First-principles data

compound & symmetry & system & theory & remark & electronic heat capacity coefficient γ [mJ/(mol K²)] & expt. \\
\hline
Pt3VSe2Te6 & P3m1 & - & PBEsol+DMFT & - & 24.55 & - \\
GeTi & #11 & - & PBEsol+DMFT & - & 2.654 & - \\
CrMn$_2$Ta$_2$V & #12 & - & PBEsol+DMFT & - & 31.824 & - \\
CoRu$_7$ & #166 & - & PBEsol+DMFT & - & 50.608 & - \\
Al$_2$FeSc$_6$ & #189 & - & PBEsol+DMFT & - & 16.551 & - \\
Co$_3$Ni$_4$ & #139 & - & PBEsol+DMFT & - & 136.99 & - \\
Mg$_4$NiZn$_3$ & #123 & - & PBEsol+DMFT & - & 7.248 & - \\
Ni$_3$Pt$_5$ & #65 & - & PBEsol+DMFT & - & 59.984 & - \\
Al$_6$CoPd$_4$Ru & #139 & - & PBEsol+DMFT & - & 9.95 & - \\
Ti6Sn2O & Fm-3m & - & PBEsol+DMFT & - & 48.627 & - \\
Zr3NbMg2C2 & P-6m2 & - & PBEsol+DMFT & - & 16.040 & - \\
IrRh2Co4 & C2/m & (100) surface, 4.2 Å film & PBEsol+DMFT & - & 149.87 & - \\
AlMoNi$_2$ & #123 & - & PBEsol+DMFT & - & 9.628 & - \\
Co$_3$Nb$_4$Rh & #42 & - & PBEsol+DMFT & - & 26.224 & - \\
Ni$_5$Pt$_6$Zn & #71 & - & PBEsol+DMFT & - & 81.35 & - \\
AuHf$_3$Ru$_2$ & #123 & - & PBEsol+DMFT & - & 6.762 & - \\
Co$_4$NiPdY$_6$ & #139 & ε_[100] = -2.4%, uniaxial & PBEsol+DMFT & - & 49.62 & - \\
Ni3Cu2Pt & C2/m & - & PBEsol+DMFT & - & 57.714 & - \\
Mo$_8$TaTi$_3$ & #71 & - & PBEsol+DMFT & - & 19.97 & - \\
NiSe2 & C2/m & +1.2% biaxial strain in the (001) plane & PBEsol+DMFT & - & 4.767 & unstrained NiSe2 (Pa-3): Sommerfeld coefficient = 8.49 mJ/(mol K²) (by heat capacity) \\
AgIrMoW & - & slab model of the (001) surface, thickness ≈ 10 Å, indices referred to the ordered cell & PBEsol+DMFT & - & 12.880 & - \\
AlCoPt$_3$Ti$_3$ & #21 & - & PBEsol+DMFT & - & 14.288 & - \\
Nb$_2$TiV & #216 & - & PBEsol+DMFT & - & 29.260 & - \\
CrW$_3$ & #225 & - & PBEsol+DMFT & - & 7.032 & - \\
Ir$_4$PtTi & #216 & - & PBEsol+DMFT & - & 16.794 & - \\
Rh6CuNiAl4 & I4/mmm & - & PBEsol+DMFT & - & 29.44 & - \\
CuO$_3$Y & #221 & - & PBEsol+DMFT & - & 3.150 & - \\
S$_4$Se$_2$Ti$_2$W & #8 & - & PBEsol+DMFT & - & 11.304 & - \\
Al$_2$Fe$_6$Ga$_3$V & #71 & - & PBEsol+DMFT & - & 56.95 & - \\
V6Zn2N & P4/mmm & on the lattice of Ni6Zn2N & PBEsol+DMFT & - & 21.753 & - \\
TaV2Si6 & C222 & +1.5% biaxial strain in the (001) plane & PBEsol+DMFT & - & 13.968 & - \\
CaCuFeGe$_2$ & #119 & - & PBEsol+DMFT & not the ground state & 32.320 & - \\